{"formula": "orthorhombic Sr2BN2F", "sg": "No. 62", "case": "V(B) defect, in the growth that favours it most", "xc": "r2SCAN with HSE06 band edges", "formation energy E_f of the defect with charge +3 for a Fermi level at the top of the valence band [eV]": -1.45, "formation energy E_f of the defect with charge +2 for a Fermi level at the top of the valence band [eV]": -1.66, "formation energy E_f of the defect with charge +1 for a Fermi level at the top of the valence band [eV]": -0.77, "formation energy E_f of the defect with charge 0 for a Fermi level at the top of the valence band [eV]": 1.68, "formation energy E_f of the defect with charge -1 for a Fermi level at the top of the valence band [eV]": 4.46, "formation energy E_f of the defect with charge -2 for a Fermi level at the top of the valence band [eV]": 8.49}
{"formula": "monoclinic In4SbS8", "sg": "No. 8", "xc": "GGA-PBEsol", "modulus of rigidity (G) [GPa]": 13, "Young's modulus (Y) [GPa]": 35}
{"formula": "tetragonal Ag2Au9In", "sg": "No. 123", "xc": "r²SCAN", "bare Drude plasma energy [eV]": 7.67, "smallest eigenvalue of the unscreened plasma frequency tensor [eV]": 7.60, "quasi-static Q_LSPR (−ε_1/ε_2) at 633 nm": 3.8, "solar absorptance at zero transmittance [%]": 20, "daylight transmittance of a 10 nm film [%]": 54, "width of the energy range where the principal components of Re ε differ in sign [eV]": 0.00}
{"formula": "Rh (rhodium metal)", "case": "-1.2% uniaxial strain along [111]", "xc": "GFN1-xTB (tight binding)", "strain-induced change in total energy [meV per atom]": 1.595, "uniaxial stress (tension positive) [GPa]": -3.043}
{"formula": "hexagonal Mg3Pd", "sg": "No. 194", "xc": "r²SCAN", "ρλ along the worst axis [×10⁻¹⁶ Ω m²]": 10.2}
{"formula": "monoclinic ScHfTi2N4", "sg": "No. 10", "xc": "r²SCAN", "mean atomic volume [Å³ per atom]": 10}
{"formula": "orthorhombic Y2RhPt", "sg": "No. 26", "xc": "r²SCAN", "main component V_zz of the EFG tensor at Rh [×10²¹ V/m²]": 2.44, "η_Q(Rh)": 0.87}
{"formula": "monoclinic Cs2Cd5SnSe8", "sg": "No. 15", "case": "pair: Cd Sn", "xc": "a learned potential", "lowest energy to swap two atoms with a machine-learned force field (MLFF-optimized cells, not reoptimized by DFT) [eV]": 0.42, "energy above the parent crystal of the most favorable other chemical ordering, from a machine-learning interatomic potential in cells optimized by it and not by DFT (smallest cells, or any if clearly below the parent) [meV per atom]": 0.0}
{"formula": "NaBiNiO4", "sg": "Imma", "xc": "r2SCAN+U shifted to the HSE06 gap", "static refractive index n(0)": 2.06, "high-frequency dielectric constant ε_∞": 4.23, "refractive index n (λ = 589 nm)": 2.16, "double refraction at long wavelengths": 0.182, "double refraction for 589 nm light": 0.213, "direct absorption edge (α = 1 μm⁻¹) [eV]": 2.92}
{"formula": "Fm-3m lithium iodide (100) grown on F-43m gallium antimonide (110)", "xc": "r2SCAN+rVV10", "work of separation (WoS) [J m⁻²]": 0.279, "minimum interfacial distance [Å]": 2.92, "interface dipole barrier [eV]": -0.453}
{"formula": "triclinic C22H28MnN6O10S2", "sg": "No. 2", "xc": "r2SCAN+rVV10", "avg. Bader vol. (N) [Å³]": 14.5, "avg. Bader vol. (H) [Å³]": 4.2, "avg. Bader vol. (Mn) [Å³]": 10.3, "avg. Bader vol. (C) [Å³]": 8.9, "avg. Bader vol. (O) [Å³]": 18.0, "avg. Bader vol. (S) [Å³]": 26.5}
{"formula": "Cmcm barium zinc oxysulfide (010) grown on Fd-3m germanium (100)", "xc": "r2SCAN+rVV10", "minimum interfacial distance [Å]": 2.55}
{"formula": "tetragonal ZrCuSiAs", "sg": "No. 129", "xc": "r²SCAN", "a-axis plasma energy [eV]": 3.8, "plasma energy along the c axis [eV]": 2.1}
{"formula": "In2GaPAs2", "sg": "Imm2", "xc": "PET-OMAD-S (machine-learned potential)", "mean atomic volume [Å³ per atom]": 25}
{"formula": "PtSi2", "sg": "Pnnm", "xc": "PBEsol + spin-orbit coupling", "ħω_ph at 50% of cumulative ρ(77 K) [meV]": 12}
{"formula": "monoclinic Ti9SnO20", "sg": "No. 12", "xc": "r²SCAN", "bulk modulus B [GPa]": 202}
{"formula": "wulfenite (lead molybdate)", "sg": "No. 88", "xc": "revPBE", "ΔE_f [eV per atom]": -1.7, "expt.": "formation enthalpy = -1060 kJ/mol, or -1.83 eV/atom (solution calorimetry)"}
{"formula": "tetragonal Cu2CoTiSe4", "sg": "No. 121", "xc": "revTPSS", "remark": "doubtful: it includes the strain energy of another functional's geometry", "ΔE_f [eV per atom]": -0.3}
{"formula": "orthorhombic Pb2Ta2O7 (lead pyrotantalate)", "sg": "No. 36", "case": "temperature: 300", "xc": "r²SCAN", "largest principal value of the r2SCAN BTE lattice thermal conductivity tensor at 300 K [W m-1 K-1]": 2.85, "κ_L (avg., isotopically pure, 300 K, r2SCAN-BTE) [W m-1 K-1]": 1.85, "four-phonon (4ph) share of scattering among the phonons responsible for heat transport at 300 K from the Peierls–Boltzmann equation in r2SCAN [%]": 12.4, "phonon MFP at 50% of cumulative κ_L at 300 K from the Boltzmann transport equation with r2SCAN [nm]": 3.3, "lattice thermal conductivity along the a axis at 300 K from the Boltzmann transport equation with r2SCAN [W m-1 K-1]": 2.85, "lattice contribution to the thermal conductivity along b at 300 K (Boltzmann transport, r2SCAN meta-GGA) [W m-1 K-1]": 1.30}
{"formula": "R-3m RbSmO2 (0001)/P63/mmc gallium(II) sulfide (0001) heterojunction", "xc": "r2SCAN+rVV10 with HSE06 band edges", "remark": "4f levels left out", "VBM of the film relative to the substrate [eV]": 1.35, "CBM of the film relative to the substrate [eV]": 3.96}
{"formula": "LiBH4", "sg": "Ama2", "xc": "HSE06", "calculated minimum direct band gap [eV]": 7.54, "calculated E_g^SOC [eV]": 6.75}
{"formula": "cubic CrSbSe", "sg": "No. 198", "case": "at 300 K", "xc": "r²SCAN", "heat-carrier mean free path (median) [nm]": 130, "median speed of heat-carrying phonons [km/s]": 2.4, "κ-weighted median phonon relaxation time [ps]": 46}
{"formula": "Cs2HfCl4F2", "sg": "C2/m", "xc": "the Bethe-Salpeter equation for an X-ray absorption spectrum (on r2SCAN's bands)", "F K-edge XANES first-peak cross section (BSE) [Mb]": 1.74}
{"formula": "tetragonal RbLiZnS2", "sg": "No. 119", "xc": "PBE0", "calculated bandgap [eV]": 4.3}
{"formula": "tetragonal CaMg2Ga2", "sg": "No. 139", "xc": "HSE06", "softest optical mode frequency at q = 0 (negative if unstable) [cm^-1]": 102.3}
{"formula": "trigonal LiSnSbCl6", "sg": "No. 149", "xc": "r2SCAN+rVV10", "E_above_hull [meV per atom]": 53, "E_coh [eV per atom]": 3.06, "calculated density [g/cm^3]": 3.26, "formation enthalpy with spin-orbit coupling [eV per atom]": -1.306}
{"formula": "trigonal ordered Ba0.5Sr0.5AuAs", "sg": "No. 164", "xc": "r2SCAN+rVV10", "calculated E_g^SOC [eV]": 0.00}
{"formula": "orthorhombic Ca2VO3", "sg": "No. 71", "case": "at 300 K", "xc": "r2SCAN+U", "upper cut-off frequency enclosing 50% of the integrated spectral thermal conductivity κ(ω) [cm^-1]": 91, "upper cut-off frequency enclosing 90% of the integrated spectral thermal conductivity κ(ω) [cm^-1]": 243}
{"formula": "orthorhombic RbVO3 (rubidium metavanadate)", "sg": "No. 57", "xc": "r²SCAN", "mean atomic volume [Å³ per atom]": 17, "expt.": "volume = 17.18 Å³/atom (diffraction)"}
{"formula": "triclinic Ag3Cu3P2S8", "sg": "No. 1", "xc": "r²SCAN", "modulus of rigidity (G) [GPa]": 22.7, "Young's modulus (Y) [GPa]": 61.5, "Poisson's ratio": 0.36, "calculated density [g/cm^3]": 4.50, "bulk modulus B [GPa]": 71.0, "elastic anisotropy index Aᵁ": 0.30}
{"formula": "monoclinic Tl2NpPuSe4", "sg": "No. 10", "xc": "HSE06", "calculated minimum direct band gap [eV]": 1.84}
{"formula": "Zr4In2BO", "sg": "P-3m1", "xc": "LDA", "remark": "doubtful: it includes the strain energy of another functional's geometry", "ΔE_f [eV per atom]": -1.0}